Rh (Fm-3m): calculated and measured properties

### Shear modulus
| source | value | notes |
|---|---|---|
| lab | 150 GPa | 298 K |
| lab | 147 GPa | fcc, 298 K, annealed |
| lab | 153 GPa | - |
| vdW-DF-cx | 170 GPa | calculated |
| HSE06 | 174 GPa | calculated |
| rVV10 | 142 GPa | calculated |
| PBEsol | 175 GPa | calculated |
| LDA | 184 GPa | calculated |
| MS2 | 175 GPa | calculated |
| PBE+D3 | 169 GPa | calculated |
| WC | 166.3 GPa | calculated |
| PBE0 | 181 GPa | calculated |
| r²SCAN+D4 | 168 GPa | calculated |
| B3LYP | 139 GPa | calculated |
| OFR2 | 168 GPa | calculated |
| r²SCAN0 | 187 GPa | calculated |
| PBE | 153.8 GPa | calculated |

### Heat capacity at 300 K
| source | value | notes |
|---|---|---|
| lab | 25 J/(mol K) | heat capacity, at STP |
| lab | 24.98 J/(mol K) | heat capacity, 298 K |
| lab | 25.5 J/(mol K) | heat capacity, 293 K, labelled c_v in source |
| lab | 24.7 J/(mol K) | heat capacity, fcc, 298 K |
| r2SCAN | 24.83 J/(K mol Rh) | calculated |
| LDA | 24.57 J/(K mol Rh) | calculated |
| PBE | 25.03 J/(K mol Rh) | calculated |
| PET-OMAD-S (machine-learned potential) | 23.82 J/(K mol Rh) | calculated |
| PBEsol | 24.69 J/(K mol Rh) | calculated |

### Band gap
| source | value | notes |
|---|---|---|
| lab | 0 eV | a metal, no gap |
| PBEsol | 0.00 eV | calculated |
| HSEsol | 0.00 eV | calculated |
| HSE06 | 0.00 eV | calculated |
| TPSS | 0.00 eV | calculated |
| WC+SOC | 0.00 eV | calculated |
| TM | 0.00 eV | calculated |
| PBEsol+D3(BJ)-ATM | 0.00 eV | calculated |
| LDA | 0.00 eV | calculated |
| optB86b-vdW | 0.00 eV | calculated |
| HISS | 0.00 eV | calculated |
| PBE | 0.00 eV | calculated |
| rev-vdW-DF2 | 0.00 eV | calculated |
| r²SCAN+SOC | 0.00 eV | calculated |
| r2SCAN | 0.00 eV | calculated |

### Debye temperature
| source | value | notes |
|---|---|---|
| lab | 480 K | compiled low-temperature limit |
| lab | 512 K | compiled low-temperature limit |
| lab | 500 K | calorimetric, low-temperature heat capacity |
| PBE | 486.9 K | calculated |
| BLYP | 436 K | calculated |
| r2SCAN | 500.7 K | calculated |
| LAK | 456.9 K | calculated |
| rSCAN | 499.8 K | calculated |
| GFN1-xTB (tight binding) | 367.3 K | calculated |
| HSE06 | 515 K | calculated |
| CHGNet 0.3.0 (machine-learned potential) | 299.2 K | calculated |
| LDA | 528.2 K | calculated |
| BEEF-vdW | 465 K | calculated |
| OFR2 | 504 K | calculated |
| PBEsol | 516.5 K | calculated |
| PBE0 | 524 K | calculated |
| r²SCANh | 515 K | calculated |

### Volume
| source | value | notes |
|---|---|---|
| lab | 13.75 Å³/atom | diffraction |
| RPBE | 14.3 Å³/atom | calculated |
| r2SCAN | 13.77 Å³/atom | calculated |
| B3LYP | 14.2 Å³/atom | calculated |
| SCAN | 13.56 Å³/atom | calculated |
| LAK | 14.53 Å³/atom | calculated |
| PBEsol | 13.51 Å³/atom | calculated |
| HSE06 | 13.48 Å³/atom | calculated |
| OFR2 | 13.55 Å³/atom | calculated |
| PBE | 14.07 Å³/atom | calculated |
| rev-vdW-DF2 | 13.81 Å³/atom | calculated |
| LDA | 13.28 Å³/atom | calculated |
| PBE0 | 13.5 Å³/atom | calculated |
| r²SCANh | 13.55 Å³/atom | calculated |
| MEAM (force field) | 13.72 Å³/atom | calculated |

### Bulk modulus
| source | value | notes |
|---|---|---|
| lab | 270.4 GPa | measurement temperature between 1 and 300 K |
| lab | 251 GPa | powder, 295 K, X-ray diffraction in a diamond anvil cell |
| PBEsol+D3(BJ)-ATM | 315.8 GPa | calculated |
| vdW-DF2 | 192 GPa | calculated |
| optB86b-vdW | 278 GPa | calculated |
| HSE06 | 295 GPa | calculated |
| revPBE | 243.8 GPa | calculated |
| LDA | 319.7 GPa | calculated |
| vdW-DF-C09 | 292.5 GPa | calculated |
| CHGNet 0.3.0 (machine-learned potential) | 226.2 GPa | calculated |
| PW91 | 252.7 GPa | calculated |
| BLYP | 217 GPa | calculated |
| MACE-MPA-0 (machine-learned potential) | 297.6 GPa | calculated |
| PBE0 | 295 GPa | calculated |
| r2SCAN | 283 GPa | calculated |
| PBE | 258 GPa | calculated |

### Melting point
| source | value | notes |
|---|---|---|
| lab | 1964 °C, or 2237 K | fcc |
| lab | 2239 K | fcc |
| r2SCAN | 1934 K | calculated |
| PBEsol | 2211 K | calculated |

### Thermal expansion at 300 K
| source | value | notes |
|---|---|---|
| lab | 8.5 10⁻⁶/K | fcc, 293 to 373 K |
| lab | 8.3 10⁻⁶/K | 273 to 373 K |
| r2SCAN | 8.213 10⁻⁶/K | calculated |
| PET-OMAD-S (machine-learned potential) | 8.358 10⁻⁶/K | calculated |
| LDA | 7.264 10⁻⁶/K | calculated |
| PBEsol | 7.691 10⁻⁶/K | calculated |
| PBE | 8.768 10⁻⁶/K | calculated |

### Grüneisen parameter at 300 K
| source | value | notes |
|---|---|---|
| lab | 2.26 | - |
| lab | 2.3 | fcc, 293 K |
| lab | 2.29 | 298 K |
| r2SCAN | 2.371 | calculated |
| PBE | 2.334 | calculated |
| LDA | 2.295 | calculated |
| PET-OMAD-S (machine-learned potential) | 2.391 | calculated |
| PBEsol | 2.293 | calculated |

### Longitudinal speed of sound
| source | value | notes |
|---|---|---|
| lab | 6.194 km/s | 298 K |
| lab | 6190 m/s, or 6.19 km/s | fcc, 293 K |
| lab | 6 km/s | - |
| r2SCAN | 6.346 km/s | calculated |
| PBE | 6.167 km/s | calculated |
| vdW-DF-C09 | 6.431 km/s | calculated |
| CHGNet 0.3.0 (machine-learned potential) | 5.004 km/s | calculated |
| BLYP | 5.73 km/s | calculated |
| r²SCAN+D3 | 6.43 km/s | calculated |
| SCAN | 6.44 km/s | calculated |
| vdW-DF-cx | 6.42 km/s | calculated |
| MS2 | 6.48 km/s | calculated |
| PET-OMAD-S (machine-learned potential) | 6.355 km/s | calculated |
| LDA | 6.615 km/s | calculated |
| PBEsol | 6.478 km/s | calculated |
| optB86b-vdW | 6.31 km/s | calculated |
| optB88-vdW | 6.13 km/s | calculated |